r²SCAN predicts that the Pt8Al21 phase has a volume change relative to the constituent elements of -1.70 %, an energy of formation ΔEf of -2265 kJ/mol, an energy above the convex hull of competing phases of -28.4 kJ/mol, a Young's modulus of elasticity of 184 GPa, a B0 of 146 GPa and a G of 71 GPa.
r²SCAN gives ScAlGe2 (scandium aluminum germanide) (space group P4/mmm) an E_above_hull of 136 meV atom⁻¹, a cohesive energy of the solid of 4.19 eV per atom, a total DOS at the Fermi energy of 0.45 per eV per atom, a bare Sommerfeld coefficient of 4.28 mJ/(mol K²) and a crystallographic density Dx of 5.14 g cm⁻³.
r²SCAN gives Hf6C5N (space group C2/m) an E_above_hull of 0.0 meV atom⁻¹, a cohesive energy of the solid of 8.02 eV per atom, a total DOS at the Fermi energy of 0.13 per eV per atom, a bare Sommerfeld coefficient of 3.8 mJ/(mol K²), a crystallographic density Dx of 12.83 g cm⁻³ and a formation energy E_f calculated with spin–orbit coupling (SOC) of -1.267 eV per atom.
r²SCAN gives intermetallic LaNi2Ga4 (space group Pnma) an E_above_hull of 18 meV atom⁻¹, a cohesive energy of the solid of 4.09 eV per atom, a total DOS at the Fermi energy of 0.36 per eV per atom, a bare Sommerfeld coefficient of 6.02 mJ/(mol K²) and a crystallographic density Dx of 7.52 g cm⁻³.
r²SCAN predicts that Mn2Pd5Sb (manganese palladium antimonide) (space group Pbam) has an E_above_hull of 18 meV atom⁻¹, a cohesive energy of the solid of 4.16 eV per atom, a total DOS at the Fermi energy of 0.40 per eV per atom, a bare Sommerfeld coefficient of 7.44 mJ/(mol K²), a crystallographic density Dx of 10.05 g cm⁻³ and a formation energy E_f calculated with spin–orbit coupling (SOC) of -0.470 eV per atom.
r2SCAN+rVV10 predicts that Ba3Sr2CaTe6 (barium strontium calcium telluride) (space group C2/m) has a phonon entropy Sph(50 K) of 103 J/(mol K), a phonon entropy Sph(100 K) of 254 J/(mol K), a phonon entropy Sph(200 K) of 444 J/(mol K), a phonon entropy Sph(298 K) of 560 J/(mol K), a phonon entropy Sph(600 K) of 768 J/(mol K) and a phonon entropy Sph(1000 K) of 920 J/(mol K).
r²SCAN predicts that α-quartz-type BeF2 has an isochoric heat capacity CV at T = 50 K of 8.7 J/(mol K), an isochoric heat capacity CV at T = 100 K of 20.4 J/(mol K), an isochoric heat capacity CV at T = 200 K of 37.8 J/(mol K), an isochoric heat capacity CV at T = 298 K of 49.5 J/(mol K), an isochoric heat capacity CV at T = 600 K of 65.7 J/(mol K) and an isochoric heat capacity CV at T = 1000 K of 71.1 J/(mol K). In experiments on BeF2 (P3121), the heat capacity is 51.84 J/(mol K) (quartz type, 298 K).
r²SCAN gives BaBiO(BO3) (space group C2/m) a phonon entropy Sph(50 K) of 23.1 J/(mol K), a phonon entropy Sph(100 K) of 62.3 J/(mol K), a phonon entropy Sph(200 K) of 126.0 J/(mol K), a phonon entropy Sph(298 K) of 173.6 J/(mol K), a phonon entropy Sph(600 K) of 273.0 J/(mol K) and a phonon entropy Sph(1000 K) of 355.6 J/(mol K).
r²SCAN predicts that MnFe2SnN (manganese iron tin nitride) (space group P4/mmm) has an E_above_hull of 165 meV atom⁻¹, a cohesive energy of the solid of 4.19 eV per atom, a total DOS at the Fermi energy of 0.42 per eV per atom, a bare Sommerfeld coefficient of 4.95 mJ/(mol K²), a crystallographic density Dx of 7.84 g cm⁻³ and a formation energy E_f calculated with spin–orbit coupling (SOC) of -0.069 eV per atom.
r²SCAN predicts that C14 Laves phase TiFe2 (space group P6_3/mmc) has an E_above_hull of 7 meV atom⁻¹, a cohesive energy of the solid of 4.88 eV per atom, a total DOS at the Fermi energy of 0.51 per eV per atom, a bare Sommerfeld coefficient of 3.60 mJ/(mol K²) and a crystallographic density Dx of 6.64 g cm⁻³.
r2SCAN+rVV10 predicts that BaLaAgS3 (barium lanthanum silver sulfide) (space group Pnma) has a phonon entropy Sph(50 K) of 31.2 J/(mol K), a phonon entropy Sph(100 K) of 84.0 J/(mol K), a phonon entropy Sph(200 K) of 166.2 J/(mol K), a phonon entropy Sph(298 K) of 220.8 J/(mol K), a phonon entropy Sph(600 K) of 322.8 J/(mol K) and a phonon entropy Sph(1000 K) of 398.4 J/(mol K).
r²SCAN gives ordered Ag3Ga0.25Al0.75 (space group P4/mmm) an E_above_hull of 49 meV atom⁻¹, a cohesive energy of the solid of 3.01 eV per atom, a total DOS at the Fermi energy of 0.28 per eV per atom, a bare Sommerfeld coefficient of 2.68 mJ/(mol K²) and a crystallographic density Dx of 8.97 g cm⁻³.
PBEsol+DMFT gives intermetallic Ti2Pd2Sn(10-11) surface (space group R-3m) (3.7 Å film) a γ of 23.880 mJ/(mol K²).
r²SCAN gives intermetallic In5Ga6Sn (space group C2/m) an E_above_hull of 122 meV atom⁻¹, a cohesive energy of the solid of 2.57 eV per atom, a total DOS at the Fermi energy of 0.39 per eV per atom, a bare Sommerfeld coefficient of 11.0 mJ/(mol K²), a crystallographic density Dx of 6.88 g cm⁻³ and a formation energy E_f calculated with spin–orbit coupling (SOC) of 0.122 eV per atom.
r²SCAN predicts that ScRuAl4 (space group Pmma) has an E_above_hull of 103 meV atom⁻¹, a cohesive energy of the solid of 4.66 eV per atom, a total DOS at the Fermi energy of 0.31 per eV per atom, a bare Sommerfeld coefficient of 4.38 mJ/(mol K²) and a crystallographic density Dx of 4.12 g cm⁻³.
r²SCAN predicts that SrAgO2 (space group P4/mmm) has an E_above_hull of 0.0 meV atom⁻¹, a cohesive energy of the solid of 4.25 eV per atom, a total DOS at the Fermi energy of 0.15 per eV per atom, a bare Sommerfeld coefficient of 1.40 mJ/(mol K²) and a crystallographic density Dx of 6.37 g cm⁻³.
r²SCAN gives intermetallic La4RhAg2In (space group R-3m) an E_above_hull of 16 meV atom⁻¹, a cohesive energy of the solid of 4.16 eV per atom, a total DOS at the Fermi energy of 0.60 per eV per atom, a bare Sommerfeld coefficient of 11.28 mJ/(mol K²) and a crystallographic density Dx of 7.58 g cm⁻³.
r²SCAN predicts that KEu4F10 (potassium europium fluoride) (space group I4/m) has an E_above_hull of 0.0 meV atom⁻¹, a cohesive energy of the solid of 5.28 eV per atom, a total DOS at the Fermi energy of 1.10 per eV per atom, a bare Sommerfeld coefficient of 38.8 mJ/(mol K²) and a crystallographic density Dx of 5.75 g cm⁻³.
PBEsol+DMFT predicts that intermetallic Zr2IrRu3 (space group R-3m) (-0.75% biaxial strain in the (0001) plane) has a γ of 25.236 mJ/(mol K²).
r2SCAN+rVV10 predicts that amorphous Si85Ti15 oxide (remark: a learned potential made the glass) has a phonon contribution to the entropy at 300 K of 1.78 k_B per atom and an energy of zero-point motion of 101 meV atom⁻¹.
r²SCAN gives ordered Cs0.75Na0.25Pb (space group Cmcm) a phonon entropy Sph(50 K) of 37.4 J/(mol K), a phonon entropy Sph(100 K) of 66.6 J/(mol K), a phonon entropy Sph(200 K) of 99.6 J/(mol K), a phonon entropy Sph(298 K) of 119.2 J/(mol K), a phonon entropy Sph(600 K) of 153.8 J/(mol K) and a phonon entropy Sph(1000 K) of 179.2 J/(mol K).
r2SCAN+rVV10, harmonic gives Cs2HfSe3 (space group Cmcm) a r2SCAN first phonon gap ω_top/ω_bottom (no gap = 1) of 1.23, a r2SCAN zero-point vibrational energy of 19.3 meV atom⁻¹ and a vibrational contribution to the entropy at 298 K using the r²SCAN functional of 290.4 J/(mol K).
r²SCAN predicts that Y4GaSi3 (yttrium gallium silicide) (space group Pmm2) has an E_above_hull of 4 meV atom⁻¹, a cohesive energy of the solid of 5.04 eV per atom, a total DOS at the Fermi energy of 0.49 per eV per atom, a bare Sommerfeld coefficient of 9.28 mJ/(mol K²) and a crystallographic density Dx of 4.75 g cm⁻³.
r²SCAN gives ordered TaAs0.75P1.25 (space group P1) an average linear thermal expansion coefficient at 300 K of 5.851 ×10⁻⁶ K⁻¹, an average Grüneisen parameter at 300 K of 1.270, an isobaric heat capacity Cp at T = 300 K of 67.17 J/(mol K) and an entropy at 298.15 K of 76.53 J/(mol K).
r²SCAN gives Ni3TiTe4 (space group P-43m) an E_above_hull of 93 meV atom⁻¹, a cohesive energy of the solid of 3.81 eV per atom, a total DOS at the Fermi energy of 0.79 per eV per atom, a bare Sommerfeld coefficient of 14.96 mJ/(mol K²), a crystallographic density Dx of 6.52 g cm⁻³ and a formation energy E_f calculated with spin–orbit coupling (SOC) of -0.338 eV per atom.
r²SCAN predicts that intermetallic Mo4Cr5 (space group I4/mmm) has an E_above_hull of 121 meV atom⁻¹, a cohesive energy of the solid of 4.32 eV per atom, a total DOS at the Fermi energy of 0.27 per eV per atom, a bare Sommerfeld coefficient of 5.76 mJ/(mol K²) and a crystallographic density Dx of 8.39 g cm⁻³.
r2SCAN, harmonic, at constant volume predicts that AuGa2 (space group Fm-3m) has a CV(298 K) from r2SCAN harmonic phonons of 72.6 J/(mol K).
r²SCAN predicts that MgSnSe2 (magnesium tin selenide) (space group R-3m) has a phonon entropy Sph(50 K) of 27.6 J/(mol K), a phonon entropy Sph(100 K) of 71.2 J/(mol K), a phonon entropy Sph(200 K) of 131.6 J/(mol K), a phonon entropy Sph(298 K) of 169.2 J/(mol K), a phonon entropy Sph(600 K) of 238.0 J/(mol K) and a phonon entropy Sph(1000 K) of 288.8 J/(mol K).
PET-OMAD-S (machine-learned potential) gives intermetallic Y2CuAu (space group Fm-3m) a softest optical mode frequency at q = 0 (negative if unstable) of 58.14 1/cm, an average linear thermal expansion coefficient at 300 K of 13.86 ×10⁻⁶ K⁻¹, an average Grüneisen parameter at 300 K of 1.808, an isobaric heat capacity Cp at T = 300 K of 99.88 J/(mol K) and an entropy at 298.15 K of 186.76 J/(mol K).
r²SCAN gives cubic In2O3 an equilibrium volume at 300 K of 13.23 Å3/atom, a theoretical density at a temperature of 300 K of 6.97 g cm⁻³, a B_static of 169 GPa, a bulk modulus at 0 K of 165 GPa, a bulk modulus at 300 K of 163 GPa and an isobaric heat capacity at 300 K of 100.5 J/(mol K). As measured, In2O3 (Ia-3) has a volume of 12.94 Å³/atom (diffraction), a density of 7.179 g/cm³ (D5_3), a bulk modulus of 178.9 GPa (cubic) and a heat capacity of 92 J/(mol K) (298.15 K).
r2SCAN+rVV10 gives TlAgUTe3 (thallium silver uranium telluride) (space group Cmcm) an E_above_hull of 0.0 meV atom⁻¹, a cohesive energy of the solid of 3.83 eV per atom, a total DOS at the Fermi energy of 0.38 per eV per atom, a bare Sommerfeld coefficient of 5.34 mJ/(mol K²), a crystallographic density Dx of 8.18 g cm⁻³ and a formation energy E_f calculated with spin–orbit coupling (SOC) of -0.637 eV per atom.
r²SCAN predicts that CdSO4·H2O (space group P2_1/c) has an isochoric heat capacity CV at T = 50 K of 30.6 J/(mol K), an isochoric heat capacity CV at T = 100 K of 63.0 J/(mol K), an isochoric heat capacity CV at T = 200 K of 102.6 J/(mol K), an isochoric heat capacity CV at T = 298 K of 129.6 J/(mol K), an isochoric heat capacity CV at T = 600 K of 174.6 J/(mol K) and an isochoric heat capacity CV at T = 1000 K of 196.2 J/(mol K). Experimentally, it has a heat capacity of 32.16 cal/(mol K) for CdSO4(H2O)1 (298 K).